Crystal  Symmetry  Case  Method  Remark  Result  experimental value
Y2C (diyttrium carbide)  R-3m  (0001) plane strained biaxially by -3%  DFT (PBE)  -  DOS within ~0.2 eV of E_F 0.836 states/eV per atom; average v_F 2.438 10⁵ m/s; strain energy 25.67 meV/atom; average in-plane normal stress (+ tensile, − compressive) -6.054 GPa  -
WSBr4 (tungsten thiotetrabromide)  I4  -  optB86b-vdW  -  ΔH_f -0.47 eV atom⁻¹  -
NaNbO2  P63/mmc  -  DFT (PBEsol)  -  ρ 5.561 g/cm³; ⟨d_NN⟩ 2.197 Å; a-axis lattice constant 2.931 Å; cell length c 11.87 Å; mean distance between the oxygen site and the 6 closest atoms 2.255 Å  a = 2.955, c = 11.647 Å (diffraction)
YSi2 (yttrium disilicide)  P6/mmm  -  PET-OMAD-S (machine-learned potential)  -  lowest optical-branch frequency at the BZ center (negative for an imaginary mode) 173.9 1/cm  -
Na4CdP2  R-3m  -  r2SCAN+rVV10  -  calculated Kane energy E_P of the lowest direct interband transition 0.00 eV  -
LiAsO3 (lithium metaarsenate)  R3c  -  r2SCANh  -  calculated smallest valence-to-conduction band separation at the same k-point 3.42 eV; ρ 5.15 g/cm³  LiAsO3 (C2/c): density = 3.66 g/cm³ (single crystal, pycnometry)
V (vanadium)  Im-3m  at 12 GPa  DFT-LDA  -  atomic volume 11.9 A^3/atom  V (Im-3m) at ambient pressure: volume = 13.72 Å³/atom (diffraction)
B2 ZnZr  -  -  DFT (PBEsol)  -  bulk modulus K 119 GPa  -
V8O7F2  P-3m1  -  r2SCAN+U+rVV10  -  ρ 5.30 g/cm³; energy relative to competing phases 24 meV/atom  -
α-MoB2  P6/mmm  -  DFT (PBE)  -  ρ 7.39 g/cm³; cohesive energy 6.56 eV atom⁻¹; D(E_F) 0.51 per eV per atom  density = 7.78 g/cm³ (AlB2 type, X-ray density), cohesive energy = 6.55 eV per atom (hexagonal, atomization energy from thermochemical data at 298 K)
Ca3TeO6 (calcium orthotellurate)  R3  -  DFT (PBEsol)  -  calculated band gap 3.35 eV  -
Sr2Fe2O5  Ima2  -  r2SCAN+U  -  ρ 4.98 g/cm³; energy relative to competing phases -17 meV/atom  -
Mg3P2  P-3m1  temperature: 300, carriers: holes, doping: 19  r2SCAN meta-GGA  -  AMSET-calculated p-type mobility at 300 K along the axis with the second-highest mobility 16 cm² V⁻¹ s⁻¹; ratio of POP to total scattering rate for holes in the pristine crystal at T = 300 K 95 %; inverse hole lifetime due to polar phonons in the impurity-free crystal at 300 K 62.2 per ps; μ_h (p = 10¹⁹ cm⁻³, 300 K, AMSET) 69 cm² V⁻¹ s⁻¹; p-type conductivity at p = 10¹⁹ cm⁻³ and 300 K (AMSET) 110 S/cm; ZT_max (p-type, T = 300 K, κ_ph assumed) 0.20  -
RuYNaH6  F-43m  -  r2SCAN meta-GGA  -  atomic volume 9.5 A^3/atom  -
TaBiPb2O6  Amm2  -  DFT (PBE)  -  calculated direct gap E_g,dir 1.882 eV  -
Zn6NbTi  Fm-3m  -  r2SCAN meta-GGA  -  maximum local magnetic moment 1.00 Bohr magnetons; magnetisation μ_0M 0.15 T; absolute spin polarisation at the Fermi level 6 %; E(lowest non-FM order) − E(FM) 30 meV per magnetic atom  -
wurtzite ZnO  P63mc  +2.4% biaxial strain in the (0001) plane  DFT (PBEsol)  -  isotropic aggregate V_S 2.697 km s⁻¹; Debye temperature (elastic) 394.4 K  unstrained ZnO (P63mc): transverse speed of sound = 3 km/s; unstrained ZnO (wurtzite, P63mc): Debye temperature = 416 K (calorimetric, low-temperature limit)
Sr2MgO2F2  I4/mmm  -  r2SCAN meta-GGA  -  atomic volume 13.8 A^3/atom  -
GaPtRhUSi  P4/nmm  -  r2SCAN meta-GGA  -  magnetic moment 0.00 μB per atom  -
K2Se3 (potassium triselenide)  Cmc2_1  -  r2SCAN+rVV10  -  min ω_opt(Γ) 53 1/cm; highest Γ-point phonon frequency including LO–TO splitting 252 1/cm  -
Ga2Ti  I4/mmm  -  r2SCAN meta-GGA  -  ab-plane ρ × λ 8.554 10⁻¹⁶ Ω m²; ρ × λ parallel to the c axis 14.67 10⁻¹⁶ Ω m²  -
Ba2N (dibarium nitride)  R-3m  -  r2SCAN meta-GGA  -  ΔH_f -0.59 eV atom⁻¹  -
BCN  P3m1  -  r2SCAN meta-GGA  -  magnetic moment 0.00 μB per atom  -
TiPtS4  P2/m  -  PBE+D3(BJ)  -  lowest optical-branch frequency at the BZ center (negative for an imaginary mode) -202.8 1/cm  -
rhombohedral molybdenum disulfide  -  sheet, 4-layer slab  DFT-LDA  -  energy of cleavage 0.33 J/m^2  -
Cr2MnSe4  Fd-3m  double counting: following, kelvin: 600  PBEsol+DMFT at 600 K  -  magnetic-ion share of the DMFT DOS at the gap edge where that share is smaller (0 if gapless or if a wide band sets the gap) 19 %  -
CuAlO2 with 10^18.5 magnesium dopant atoms per cubic centimetre, synthesized at 800 °C with the anion share set to 1 and the copper share to 1  -  -  Ours   (r2SCAN)  in holes, at the solubility limit  log₁₀(doping limit/cm⁻³) 20.28  -
HfWN2  P-6m2  -  SevenNet-0 (machine-learned potential)  -  stiffness matrix element C44 66.82 GPa; Hill-averaged Poisson ratio 0.390; longitudinal acoustic velocity (polycrystalline average) 6.423 km s⁻¹; isotropic aggregate V_S 2.731 km s⁻¹; Debye temperature (elastic) 417.7 K  -
BaCO3  P63mc  -  r2SCAN meta-GGA  -  energy relative to competing phases 17 meV/atom  -
InOs2Th2  P4/mbm  -  r2SCAN meta-GGA  -  ρ 13.68 g/cm³; cohesive energy 6.38 eV atom⁻¹; D(E_F) 0.70 per eV per atom  -
zinc-blende gallium arsenide  F-43m  at 1.5 GPa  HSE06@PBE  -  calculated band gap 1.44 eV  GaAs (cubic, F-43m) at ambient pressure: band gap = 1.42 eV (direct)
K2SCl6  Fm-3m  -  r2SCAN meta-GGA  -  ΔH_f -1.16 eV atom⁻¹  -